Within DFT-r2SCAN, CaAuGa (Pnma, #62) is found to have a total magnetic moment per atom of 0.0 μB per atom.

tetragonal CaC2 (+3% strain applied along the [110] axis) was studied in DFT-r2SCAN, where its calculated E_g^dir equals 2.723 eV.

Within DFT-r2SCAN, TiCo2Ir (P4/mmm) (remark: the magnetic order is undecided) is found to have a total magnetic moment per atom of 0.7 μB per atom.

Within DFT-PBEsol, NiFe (P-6m2, #187) is found to have an average volume per atom of 11 A^3/atom. Experiment gives NiFe (P4/mmm) a volume of 11.49 Å³/atom (diffraction).

InTeCl (P21/m) was studied in r2SCAN+rVV10, where its crystallographic density D_x equals 4.79 g/cm^3 and its E_coh per atom equals 3.00 eV atom⁻¹.

Mg4Pt5ZnGe5 (I-4) was studied in DFT-r2SCAN, where its average volume per atom equals 18 A^3/atom.

KSn(SO4)F (P-1, #2) was studied in r2SCAN+rVV10, where its enthalpy of formation equals -2.0 eV atom⁻¹.

alpha-LiAlO2 (R-3m) was studied in DFT-PBEsol, where its second-order elastic constant C33 equals 256.0 GPa, its second-order elastic constant C44 equals 65.11 GPa, its VRH Poisson's ratio equals 0.208, its isotropic aggregate V_P equals 9.254 km/s, its polycrystalline transverse sound velocity equals 5.622 km/s and its θ_D from elastic constants equals 922.1 K. Experiment gives LiAlO2 (phase not stated) a Debye temperature of 676 K (calorimetric, low-temperature heat capacity).

C15 ScAl2 (Fd-3m, #227) was studied in PBEsol+SOC, where its average volume per atom equals 18 A^3/atom.

Within r2SCAN+rVV10, Cs3Ge2Cl9 (P3m1, #156) is found to have a total magnetic moment per atom of 0.0 μB per atom.

ThHfN2H2 (I-42d, #122) was studied in r2SCANh, where its enthalpy of formation equals -1.4 eV atom⁻¹.

hollandite TiO2 (I4/m) was studied in DFT-HSE06, where its calculated smallest valence-to-conduction band separation at the same k-point equals 4.27 eV, its crystallographic density D_x equals 3.48 g/cm^3 and its ΔE vs. competing phases equals 64 meV atom⁻¹. Measurements on it find a density of 3.46 g/cm³ (hollandite TiO2(H)). Measurements on TiO2 (anatase, I41/amd) find a smallest direct gap of 3.5 eV.

BaAl(BO3)F2 (P-62c, #190) was studied in DFT-r2SCAN, where its total magnetic moment per atom equals 0.0 μB per atom.

the CaTc3Co3P4(20-21) surface (P-6m2, #187) was studied in PET-MAD, where its E_TS for N2 dissociation (relaxed and evaluated with an ML potential) equals 0.08 eV, its MLIP molecular adsorption energy of N2 (MLIP-relaxed structures) equals -1.28 eV and its MLIP energy of adjacent coadsorbed N2 fragments (MLIP-relaxed structures) equals -0.73 eV.

Within PET-OMAD-S (machine-learned potential), Al3As2Sb (P3m1, #156) is found to have a lowest q = 0 optical phonon frequency ν_opt (minus sign if imaginary) of 53.12 cm^-1.

YGaN2 (P3m1, #156) (-0.75% biaxial strain parallel to (11-20)) was studied in DFT-PBEsol, where its isotropic aggregate V_P equals 5.840 km/s, its polycrystalline transverse sound velocity equals 2.631 km/s and its θ_D from elastic constants equals 362.2 K.

niccolite (NiAs) (-1% biaxial strain parallel to (0001)) was studied in revPBE, where its average volume per atom equals 15 A^3/atom. In experiments on unstrained NiAs (P63/mmc), the volume is 14.07 Å³/atom (diffraction).

LuInGa2O6 (P-3m1, #164) was studied in DFT-HSE06, where its total magnetic moment per atom equals 0.0 μB per atom.

ordered Ga0.5Al0.5As (P-4m2, #115) was studied in r2SCAN+rVV10, where its average volume per atom equals 23 A^3/atom.

YLu3Pt4Sb4 (P-43m, #215) was studied in DFT (LDA), where its average volume per atom equals 22 A^3/atom.

CaBiO2Br (Cmcm) was studied in DFT-HSE06, where its average volume per atom equals 20 A^3/atom.

Tl2BaF4 (I4/mmm, #139) was studied in an optimally tuned hybrid with spin-orbit coupling, where its calculated band gap equals 5.7 eV.

HfRuGe (Ima2, #46) was studied in DFT-PBE, where its total magnetic moment per atom equals 0.0 μB per atom.

NaSn5 (P-42_1m, #113) was studied in DFT-r2SCAN, where its total magnetic moment per atom equals 0.0 μB per atom.

Within DFT-r2SCAN, half-Heusler TiCoSb (F-43m, #216) (at a pressure of 2 GPa) is found to have a lowest q = 0 optical phonon frequency ν_opt (minus sign if imaginary) of 241.9 cm^-1.

Within DFT-r2SCAN, spinel FeSc2S4 is found to have a crystallographic density D_x of 3.15 g/cm^3, a ΔE vs. competing phases of 31 meV atom⁻¹ and an E_coh per atom of 5.20 eV atom⁻¹.

Na5Co2S4Br (I4mm, #107) was studied in r2SCAN linear response, mean field, where its mean-field T_N from linear-response exchange constants equals 490 K.

CNCl (Pmmn, #59) was studied in r2SCAN+D4, where its calculated smallest valence-to-conduction band separation at the same k-point equals 6.34 eV.

Within DFT-r2SCAN, Na2Rh3Se6 (C2/m, #12) is found to have an average volume per atom of 22 A^3/atom.

The (110) surface of K3ScAs2 (Ibam) was studied in r2SCAN+rVV10, where its surface energy equals 0.4 J m-2.

MnNiSi (P-62m, #189) was studied in DFT-PBE, where its K_0 equals 163 GPa.

Li2Mg4Hf9N14 (P-3m1) was studied in r2SCAN+rVV10, where its enthalpy of formation equals -1.7 eV atom⁻¹.